* GaAl2N3 [Imm2, no. 44]: HSE06+BSE n_BSE(589 nm) 2.291; vs observed: GaAl2N3 (alloy, P63mc): refractive index 2.176 (film, in the basal plane, prism coupling at 632.8 nm)
* AgHS [Aem2, no. 39], -1.5% biaxial strain in the (100) plane: G0W0+BSE n_BSE(589 nm) 2.456
* HfPbO4 [Cmmm], on the lattice of HfSnO4: HSE06+BSE n_BSE(589 nm) 2.219